Crystal	Symmetry	System	measured	Functional	Remark	Result
monoclinic HfTiGe<sub>2</sub>O<sub>8</sub>	#12	using the HfSnGe<sub>2</sub>O<sub>8</sub> cell parameters	-	PBEsol	-	shear modulus (VRH average) 110.4 GPa; aggregate Young's modulus Y (VRH) 276.1 GPa; Poisson's ratio ν<sub>H</sub> in the Hill approximation 0.251; longitudinal wave velocity of the polycrystalline aggregate 7.220 km/s; transverse elastic wave velocity in the polycrystal 4.165 km/s
monoclinic HgSnSTe	#12	using the PbSnSTe cell parameters	-	PBEsol	-	density of electronic states g(E) within roughly 0.2 eV on either side of the Fermi level 0.406 states/eV per atom
tetragonal Ba<sub>2</sub>Sr<sub>2</sub>As<sub>2</sub>O	#139	-	-	r2SCAN+rVV10 and r2SCAN	-	α<sub>e</sub> 1.31; electron-polaron binding energy E<sub>b</sub> 32 meV; effective mass of the electron polaron 0.32 mₑ; hole–LO-phonon Fröhlich coupling α<sub>h</sub> 1.60; binding energy E<sub>pol</sub> of a hole polaron 39 meV; hole polaron effective mass 0.52 mₑ
rhombohedral Sb<sub>2</sub>Te<sub>2</sub>S	#166	N incorporated on the Te sublattice, at the chemical potential limit most favorable to the defect	-	r2SCAN+rVV10 with HSE06 band edges	-	charge-state 0 formation energy (E<sub>F</sub> at the VB maximum) 2.76 eV; charge-state -1 formation energy (E<sub>F</sub> at the VB maximum) 2.76 eV
orthorhombic KYPaS<sub>4</sub>	#74	-	-	r2SCAN+rVV10	-	magnitude of m<sub>s</sub>(Pa) with SOC 0.85 μB; total spin magnetic moment with spin-orbit coupling 0.93 μB per formula unit
trigonal Hf<sub>2</sub>ZrPbSe<sub>8</sub>	#156	-	-	HISS+SOC	-	computed direct gap E<sub>g</sub>,dir 1.089 eV
orthorhombic CsTlP<sub>2</sub>S<sub>6</sub>	#44	temperature: 300	-	self-consistent phonons (a learned potential corrected by r2SCAN, on DFT's structure as the potential relaxed it when warm)	-	lowest static phonon frequency in the supercell at 300 K (SCPH, r2SCAN-corrected potential) 8 cm⁻¹; static frequency of the softest cell-doubling mode at 300 K (SCPH, r2SCAN-corrected potential) 8 cm⁻¹; static frequency of the lowest-lying zone-centre optic mode at 300 K by SCPH with an interatomic potential corrected to the r2SCAN level 23 cm⁻¹; SCPH static frequency of the lowest Γ-point optical mode (if polar) at 300 K with an r2SCAN-corrected MLIP 23 cm⁻¹; vibrational anharmonicity σ at 300 K calculated by SCPH with an r2SCAN-corrected machine-learning force field 0.25; vibrational free energy at 300 K from SCPH with an r2SCAN-corrected potential -23.2 meV atom⁻¹
trigonal YCrPoO<sub>6</sub>	#163	-	-	r2SCAN	-	volume per atom 13 Å³/atom
tetragonal Ag<sub>2</sub>Bi<sub>2</sub>O<sub>2</sub>SeS	#99	-	-	r2SCAN	-	electron density-of-states effective mass 0.25 mₑ; N<sub>c</sub> at 300 K 3.2e+18 cm⁻³; energy separation to the next conduction band 0.40 eV; hole effective mass m<sub>h</sub>* 0.61 mₑ; DOS effective mass m*<sub>DOS</sub> (holes) 2.1 mₑ; N<sub>v</sub> at 300 K 7.6e+19 cm⁻³
monteponite (CdO)	-	[001] axis strained uniaxially by -2.4%	unstrained CdO (rocksalt, Fm-3m): highest zone-centre phonon 262 cm⁻¹ (infrared measurements)	r2SCAN	without LO-TO splitting	highest phonon wavenumber at q = 0 (without LO–TO splitting) 332 cm⁻¹
Gd2GeO5	C2/c	-	-	r2SCAN	-	1D u<sub>rms</sub>(Gd) at 0 K 0.032 Å; 1D u<sub>rms</sub>(Ge) at 0 K 0.035 Å; 1D u<sub>rms</sub>(O) at 0 K 0.060 Å
BiPaSi2O8	I-4m2	-	-	HSE06	-	computed lowest direct bandgap 3.63 eV; computed E<sub>g</sub> (with SOC) 3.31 eV; computed minimum direct band gap with spin-orbit coupling 3.38 eV
tetragonal VN	#109	-	-	HSE06 + SOC	-	intrinsic carrier concentration at 300 K 2.6e+16 cm⁻³; intrinsic carrier concentration at 600 K 2.4e+18 cm⁻³; intrinsic carrier concentration at 900 K 1.6e+19 cm⁻³
rhombohedral Pd<sub>3</sub>Pb<sub>2</sub>Se<sub>2</sub>	#166	-	-	r2SCAN	-	wavelength at the reflectance minimum 670 nm; reflectance at the dip minimum 46 %
Ag2Au3	I4/mmm	-	-	r2SCAN	-	bulk modulus 133 GPa
rhombohedral BaGa	#166	[11-20] axis strained uniaxially by -3%	-	r2SCAN	-	E<sub>strained</sub> − E<sub>unstrained</sub> 5.533 meV atom⁻¹; applied uniaxial stress (σ > 0 for tension) -1.591 GPa
rhombohedral RhAuGe<sub>2</sub>	#166	-	-	r2SCAN	-	ratio of absorption cross-section to particle volume for a small sphere suspended in water at wavelengths of 400 to 700 nm 11 μm²/μm³; ratio of absorption cross-section to particle volume for a small sphere suspended in water at wavelengths of 700 to 1350 nm 5.9 μm²/μm³
cubic Pa<sub>2</sub>F<sub>9</sub>	#217	-	-	r2SCAN	-	magnetic moment per atom 0.0 μB per atom
MgCd3S4	R3m	-1.5% biaxial strain in the (10-10) plane	-	HISS	-	computed direct gap E<sub>g</sub>,dir 2.948 eV; E<sub>strained</sub> − E<sub>unstrained</sub> 3.099 meV atom⁻¹; half-trace of the in-plane stress tensor (compression negative) -1.353 GPa
trigonal Sc<sub>2</sub>AlGaW<sub>2</sub>O<sub>12</sub>	#147	-	-	r2SCAN	without LO-TO splitting	highest phonon wavenumber at q = 0 (without LO–TO splitting) 827 cm⁻¹
trigonal CsLiGeF<sub>6</sub>	#149	+3% biaxial strain in (0001), no Poisson relaxation	-	r2SCAN	without LO-TO splitting	highest phonon wavenumber at q = 0 (without LO–TO splitting) 601 cm⁻¹
Hg2Mg2S3Te	Cm	-	-	SevenNet-l3i5 (machine-learned potential)	-	volume per atom 28 Å³/atom
cubic Ba<sub>2</sub>EuMoO<sub>6</sub>	#225	-	-	HSE06	-	computed lowest direct bandgap 0.47 eV
amorphous 34.9La<sub>2</sub>O<sub>3</sub>·41.3HfO<sub>2</sub>·17.5Al<sub>2</sub>O<sub>3</sub>·6.3Y<sub>2</sub>O<sub>3</sub>	-	-	-	r2SCAN+rVV10	a learned potential made the glass	mass density 6.429 g/cm^3; E-modulus 104 GPa; mean number of nearest neighbours around a cation 6.03; mean nearest-neighbour bond distance 2.261 Å; per-atom formation energy -3.65 eV atom⁻¹